Calculated properties

Crystal	Space group	System	Theory	Remark	Result	observed
La3Mg	P63/mmc	-	r2SCAN	the magnetic order is undecided	net magnetization 0.1 μB/atom	-
C₂H₁₈N₈O₈P₂	P1̄	-	r2SCAN+rVV10	-	Pugh's ductility index (B/G) 1.76; longitudinal sound velocity 4.33 km/s; shear-wave speed c_s 2.46 km/s; Debye velocity 2.74 km/s; Debye characteristic temperature 400 K; amorphous limit of the lattice thermal conductivity 1.2 W/m·K	-
pseudocubic Si₃P₄	P4̄3m	O_{P}	r2SCAN with HSE06 band edges	-	zero-phonon line for hole capture in charge state 0 0.64 eV; lattice relaxation energy for hole capture by the 0 charge state 0.24 eV; average phonon energy for hole capture in charge state 0 27 meV; lower bound on the Huang–Rhys factor S for hole capture in charge state 0 8.7; classical energy barrier for hole capture by multiphonon emission at charge 0 0.17 eV; emission peak energy for radiative hole capture in charge state 0 0.41 eV	-
Tm/ZnTe(001) Schottky junction	-	-	r2SCAN	-	specific interface energy γ_i -1.71 J m⁻²	-
lead cadmium sulfide (Pb₂CdS₃)	Immm	-	mBEEF	-	theoretical bandgap 1.0 eV	-
Ca₅Al₂Si₃O₁₄	C2/c	-	r2SCAN	-	α_e 2.50; binding energy of the electron polaron 191 meV; polaron-renormalized electron effective mass 0.91 m0; mean longitudinal optical phonon energy 74 meV	-
double perovskite Sr₂CaWO₆	P2₁/c	La_{Ca}	r2SCAN with HSE06 band edges	further charges may be stable	number of unpaired electrons (q = +1) 0.00; number of unpaired electrons (q = 0) 1	-
PtIn6	P4/mmm	Fe substituting for Pt, 1 in 4	r2SCAN	-	energy of substitution 2.1 eV	-
BeSnF4	R3	-	HSE06	-	theoretical minimum direct energy gap 5.77 eV	-
La-Mg-Ni compound LaMg₉Ni₃	C2/m	-	r2SCAN	-	V_zz at the La nucleus 6.98 ×10²¹ V/m²; η of the EFG at La 0.03; modulus of the lanthanum nuclear quadrupole coupling e²Qq/h 34.8 MHz; highest La NQR frequency 7.45 MHz	-
C₂H₁₂B₂N₂	P2₁/c	at p = 4 GPa	TASK	-	theoretical smallest valence-to-conduction band gap at the same k-point 8.304 eV	-
Tl2PtNp3O12	R-3m	-	r2SCAN	-	net magnetization 0.1 μB/atom	-
V-Ga-Sn compound V₉Ga₂Sn	Pmmm	-	r2SCAN	-	net magnetization 0.0 μB/atom	-
rhombohedral perovskite CsGeI₃	-	-	r2SCAN	without LO-TO splitting	highest optical phonon frequency at Γ 143 cm^-1	-
zirconium vanadium nickel arsenide (ZrV₂Ni₄As₄)	Pm	-	r2SCAN	-	4s-projected electron count per As site in the occupied bands 1.6; barycentre of the filled part of the As 4s band referenced to the Fermi energy -12.27 eV; 4p-projected electron count per As site in the occupied bands 3.8; barycentre of the filled part of the As 4p band referenced to the Fermi energy -4.51 eV	-
potassium sodium nickel oxide (KNa₂NiO₂)	I4/mmm	-	r2SCAN+SOC	-	orbital moment μ_L of Ni for b-axis magnetisation 0.040 μB; m_orb(Ni) for M ∥ a 0.051 μB	-
F-43m ZnS(110) on Fd-3m C(110)	-	-	r2SCAN+rVV10	-	closest atomic contact across the interface 1.82 Å	-
Pd-Ga compound PdGa₅	P6̄2m	-	HSE03	-	average volume per atom 17 Å^3/atom	PdGa5 (I4/mcm): volume = 17.33 Å³/atom (diffraction)
C₇H₁₂N₂O₃	P1̄	-	r2SCAN+rVV10	-	effective electron mass at 4° to the [101̄] direction 4.0 m0; effective electron mass at 9° to the [101] direction 5.4 m0; electron effective mass at 9° from the normal to the ac plane 13 m0	-
CdSnGeAsP	P1	Sn-119 Mossbauer data	r2SCAN	-	Sn isomer shift δ (vs. CaSnO₃ or SnO₂) 2.20 mm/s; Sn Mössbauer ΔE_Q 1.27 mm/s; V_zz at the Sn nucleus -15.2 ×10²¹ V/m²; η of the EFG at Sn 0.22	-
rubidium sodium magnesium fluoride (Rb₂NaMgF₆)	Fm3̄m	-	AM05	-	theoretical bandgap 0.0 eV	-
Ti-Rh-Pd compound Ti₈Rh₃Pd	P4/mmm	-	r2SCAN	-	average atomic basin volume of rhodium from Bader analysis 21.1 Å^3; average atomic basin volume of palladium from Bader analysis 21.3 Å^3	-
bismuth oxide (Bi₁₃O₂₀)	I23	-	r2SCAN and HSE06	-	ω_LO,max 620 cm^-1	-
Sr2NiSi	R3m	-	r2SCAN	-	enthalpy of formation -0.4 eV per atom	-
Cu₃PSe₄	I4̄2m	-	r2SCAN+SOC	-	spin-orbit splitting energy Δ_0 of the valence band 0.15 eV; SOC-induced valence-band spin splitting 0.00 meV; coefficient α of the SOC-induced valence-band spin splitting 0.14 eV Å; spin splitting Δ_CB 0.00 meV; spin-splitting strength α in the conduction band 0.13 eV Å	-
C₈H₉NO₃	P1̄	-	r2SCAN+rVV10	-	average atomic basin volume of carbon from Bader analysis 8.5 Å^3; average atomic basin volume of hydrogen from Bader analysis 5.6 Å^3; average atomic basin volume of oxygen from Bader analysis 15.8 Å^3; average atomic basin volume of nitrogen from Bader analysis 13.3 Å^3	-
indium tin fluoride (InSnF₃)	Cm	-	r2SCAN+rVV10	-	theoretical density 5.01 g/cc; energy relative to competing phases 97 meV per atom; crystal binding energy relative to isolated atoms 3.93 eV per atom	-
calcium silver fluoride (CaAgF₅)	P1̄	-	r2SCAN and HSE06	has imaginary modes	ω_LO,max 649 cm^-1	-
Re-Ni compound Re₃Ni₄	I4/mmm	-	r2SCAN	-	enthalpy of formation 0.1 eV per atom	-
magnesium zinc sulfide (MgZn₃S₄)	I4̄2m	Al_{Zn}, Wyckoff site 2b, x = 0, y = 0, z = 0.5, growth conditions minimizing the defect formation energy	r2SCAN with HSE06 band edges	-	formation energy E_f of the defect with charge +1 for a Fermi level at the top of the valence band -2.25 eV; formation energy E_f of the defect with charge 0 for a Fermi level at the top of the valence band 1.32 eV; formation energy E_f of the defect with charge -1 for a Fermi level at the top of the valence band 5.04 eV	-
amorphous In73Si14W13 oxide	-	-	r2SCAN+rVV10	a learned potential made the glass	electronic dielectric constant ε_el 4.07; static dielectric constant ε_0 15.0	-
CH₈BeF₄LiNO	P2₁/c	-	r2SCAN+rVV10 shifted to the HSE06 gap	-	long-wavelength refractive index 1.40; high-frequency dielectric constant 1.96; refractive index at 589 nm 1.41; long-wavelength Δn 0.008; birefringence Δn at 589 nm 0.008; Abbe number 100	-